DFT results

Cl1 Cs1 O3 in No. 160 | DFT (r2SCAN) | mean atomic volume: 19.6 A^3/atom [expt.: volume = 19.67 Å³/atom (298 K, diffraction)]
As4 Cu3 W1 in No. 194 | r2SCAN+rVV10 | mean atomic volume: 16.8 A^3/atom
C2 Pd2 Pt1 in No. 5 | DFT (PBEsol) | mean atomic volume: 12.2 A^3/atom
Cu1 In1 S2 in No. 33 | DFT (r2SCAN) | mean atomic volume: 21.2 A^3/atom [expt.: Cu1 In1 S2 (I-42d): volume = 21.04 Å³/atom (diffraction)]
B8 Cd12 Ge17 O58 in No. 81 | r2SCAN0 | mean atomic volume: 10.9 A^3/atom [expt.: volume = 11.02 Å³/atom (293 K, diffraction)]
Cd1 K1 Na1 S4 Sn1 in No. 82 | r2SCAN+rVV10 | mean atomic volume: 26.0 A^3/atom
Pd2Ni2AsP in P4mm | PET-OMat-S (machine-learned potential) | mean atomic volume: 13.7 A^3/atom
Ge1 P4 Si2 in No. 111 | DFT (r2SCAN) | mean atomic volume: 19.3 A^3/atom
Cr2 Fe3 O12 Si3 in No. 9 | r2SCAN+U | mean atomic volume: 10.0 A^3/atom [expt.: Cr2 Fe3 O12 Si3 (Ia-3d): volume = 9.93 Å³/atom (diffraction)]
SO2 in P42/mbc | rev-vdW-DF2 | mean atomic volume: 14.0 A^3/atom [expt.: SO2 (Aea2): volume = 18.45 Å³/atom (143 K, diffraction)]
CsKCuCl4 in P21/m | r2SCAN+rVV10 | mean atomic volume: 28.7 A^3/atom
As1 Rh4 Sb3 Se4 in No. 146 | DFT (r2SCAN) | mean atomic volume: 19.5 A^3/atom
Fe4 Ni3 O24 P6 in No. 2 | r2SCAN+U | mean atomic volume: 10.9 A^3/atom [expt.: volume = 11.16 Å³/atom (293 K, diffraction)]
body-centered cubic Mo | DFT (PBEsol) | mean atomic volume: 15.3 A^3/atom [expt.: volume = 15.58 Å³/atom (diffraction)]
S1 Sn1 in No. 44 | vdW-DF3-opt1 | mean atomic volume: 24.2 A^3/atom [expt.: S1 Sn1 (Pnma): volume = 24.31 Å³/atom (diffraction)]
Br3 Cl1 F4 Rb2 Sc2 in No. 107 | DFT (PBEsol) | mean atomic volume: 24.2 A^3/atom